First-principles data

| Compound | Space group | System | Theory | Volume [Å3/atom] | measured |
|---|---|---|---|---|---|
| SrCuIn₂ | Cmcm | - | r2SCAN meta-GGA | 25 | - |
| AgBi₂AsS₂ | I4̄m2 | at 1 GPa | MACE-MPA-0 (machine-learned potential) | 27 | - |
| PbZn₇O₈ | P3m1 | +3% biaxial strain in the (0001) plane | PET-OMAD-S (machine-learned potential) | 13 | - |
| Eu(CH₃ON)₂(HCO₂)₃ | C2 | - | r2SCAN meta-GGA | 10 | volume = 10.27 Å³/atom (293 K, diffraction) |
| BiSc6Se5 | C2/m | - | r2SCAN meta-GGA | 21 | - |
| Al₄N₂PAs | Pmm2 | - | HSE06 hybrid DFT | 15 | - |
| Sr₂Cu₆Zn₃ | R3̄c | - | r2SCAN meta-GGA | 17 | - |
| Pb₃BiNiNb₃O₁₃ | Pc | - | r2SCAN meta-GGA | 14 | - |
| CaMgZn2O4 | I-42m | - | r2SCAN meta-GGA | 13 | - |
| NaInSe₂ | P3̄m1 | - | PET-OMAD-S (machine-learned potential) | 24 | NaInSe2 (R-3m): volume = 23.79 Å³/atom (diffraction) |
| C₂H₃AuClN | P2₁/m | - | SevenNet-l3i5+D3(BJ) (machine-learned potential) | 14 | - |
| Sr6PdAg5 | Cmmm | - | r2SCAN meta-GGA | 29 | - |